Calculated properties

Formula  Space group  Case  Method  Result  experiment
Ti2Ta3N6  C2/m  -  DFT (r2SCAN)  density 10.26 g/cm³; cohesive energy 7.15 eV/atom; states at Fermi level 0.24 per eV per atom  -
NbP3O10  P2_1/c  -  DFT (r2SCAN)  electronic permittivity 2.56; lowest optical vibration at Γ 40 cm⁻¹; highest vibration at Γ, with the longitudinal shift 1364 cm⁻¹  -
LiGd2VO6  P2_1/c  -  DFT-PBE  largest atomic moment 6.79 μB; magnetisation 0.00 T; lead of parallel spins over the best other order -3 meV per magnetic atom  -
LaPb3  Pm-3m  at 4 GPa  PET-OMAD-S (machine-learned potential)  longitudinal speed of sound in a polycrystal 2.628 km/s; transverse speed of sound in a polycrystal 0.984 km/s; elastic Debye temperature 110.3 K  -
NaMnH3  C2/m  -  DFT (r2SCAN)  density 2.57 g/cm³; energy above competing phases 27 meV/atom; cohesive energy 2.41 eV/atom  -
Hf2Ir2BiAs  P-4m2  -  r²SCAN+rVV10  density 14.00 g/cm³; energy above competing phases 46 meV/atom; cohesive energy 6.50 eV/atom  -
CuAlI4  C2/m  two-dimensional structure, 3 layers thick  PET-OMAD-S+D3(BJ) (machine-learned potential)  cleavage energy 0.47 J/m2  -
TlAgHgTe2  Pnma  no spin  r²SCAN+rVV10  density 8.19 g/cm³; cohesive energy 2.42 eV/atom  -
Sr3MgTiN4  Pnna  -  r²SCAN with independent particles and HSE06's gap, at long wavelengths  long-wave birefringence by independent particles 0.064; long-wave refractive index by independent particles 2.29  -
BaSn2Ge2Te5  C2/m  temperature: 300  PET-OMAD, anharmonic (SCPH), at 300 K (on a structure that the potential relaxed and DFT didn't)  volume at 300 K by SCPH in a learned potential 32.22 Å³ per atom  -
Cs2TlMoF6  Fm-3m  -  DFT-PBE  calculated band gap 1.80 eV  -
Nd2ZnGa  Fm-3m  -  DFT (r2SCAN)  bulk modulus 59 GPa  -
HfPdAu2  Pmn2_1  -  DFT (r2SCAN)  calculated band gap 0.00 eV  -
Li3As  P63/mmc  +2% uniaxial strain along [0001]  PET-OMat-S (machine-learned potential)  volume 16.4 Å³/atom  unstrained Li3As (P63/mmc): volume = 16.27 Å³/atom (diffraction)
ordered AlAs0.25P0.75  P-43m  -  DFT-PBEsol  density 2.719 g/cm³; mean distance to the nearest neighbour 2.385 Å; lattice constant a 5.522 Å; mean distance from P to its 4 nearest neighbours 2.378 Å; mean distance from As to its 4 nearest neighbours 2.433 Å  -
LuYAl2O6  Pmc2_1  -  DFT (r2SCAN)  formation energy -3.62 eV/atom  -